DFT results

VASP (PBEsol with hybrid band edges) run on SnO2, doped with 10^15.8 cm⁻³ Ga, grown at 1000 °C with anion share 0.9 and 10^0 bar of hydrogen, annealed at 1000 °C (remark: hydrogen from H2 or its compound with the anion, whichever gives it the lower chemical potential) finished: Fermi level at 300 K = 1.04 eV, log₁₀ solid solubility (cm⁻³) = 18.22, chemical-potential supersaturation = -0.961 eV
MACE-MPA-0 (machine-learned potential) run on zinc-blende Sn₀.₅Ge₀.₅, +1.6% equibiaxial strain in (001) finished: mean atomic volume = 28.8 Å3/atom
LDA run on VPO₃, 2D slab, double layer, interlayer rotation 180°, O–O eclipsed across the interface (remark: doubtful: the run may have ended in a false, metastable or unconverged electronic or spin state) finished: largest atomic spin magnetic moment = 0.000 Bohr magnetons
PBE run on B1 CaSe finished: mean atomic volume = 26.4 Å3/atom
WC run on IrRhCu2 in P3m1 finished: N(E) within ~0.2 eV of E_F = 0.932 states/eV per atom, mean magnitude of the group velocity on the Fermi surface = 3.689 10⁵ m/s
r2SCAN run on HfReSi in P6̄2m, no. 189 finished: calculated density = 13.89 g/cm^3, decomposition energy (negative if stable) = -226 meV/atom, crystal binding energy relative to isolated atoms = 7.03 eV/atom, DOS at the Fermi level = 0.22 per eV per atom
r2SCAN+rVV10 run on TlTaCl₆ in C2/c, no. 15 finished: maximum n⁷p²/(ρv) for Brillouin scattering = 913.3 10⁻⁹ m² s/kg, orientation-averaged dn/dp = 62.98 10⁻³ per GPa, highest photoelastic stress coefficient = 66.66 per TPa, maximum M_2 (longitudinal acoustic mode) = 129.5 10⁻¹⁵ s³/kg
r2SCAN run on Ti₂Nb₃Al₁₅ in Immm, no. 71 finished: mean atomic volume = 15.7 Å3/atom
r2SCAN+rVV10 run on BiSb in R3̄m, no. 166 finished: mean atomic volume = 33.2 Å3/atom
r2SCAN run on Na₂CaGeO₄ in P2₁3, no. 198 finished: enthalpy of formation = -2.17 eV/atom
r2SCAN run on NbVC in P3m1, no. 156 (remark: without LO-TO splitting) finished: highest phonon wavenumber at q = 0 (without LO–TO splitting) = 633 cm^-1
HSE06 run on Ba3Mg2Sb2Te2 in R-3m finished: theoretical E_g (direct) = 2.15 eV, calculated density = 4.74 g/cm^3, decomposition energy (negative if stable) = 6 meV/atom
PBEsol run on LuB₂C₂ in P4/mbm, no. 127 finished: mean atomic volume = 9.5 Å3/atom; vs experiment: volume = 9.76 Å³/atom (diffraction)
PBEsol run on PbNb2CF2 in P-3m1, wavelength: 633, thickness: 10 finished: b* component in CIE L*a*b* color space = 2, chroma C* = 5, total solar absorptance of a smooth, flat surface = 37 %, light transmittance τ_v for a 10-nm-thick layer = 43 %, width of the photon-energy interval showing hyperbolic behaviour = 1.04 eV
r2SCAN run on Zn₂AlCr₃O₈ in R3̄m, no. 166 finished: largest atom-resolved magnetic moment = 2.41 Bohr magnetons, μ_0M = 0.00 T, ferromagnetic stabilization energy relative to the lowest competing magnetic order = -30 meV per magnetic atom
LDA run on SbGaSe2Te in R3m, sheet, 2 layers finished: cleavage energy = 0.37 J m⁻²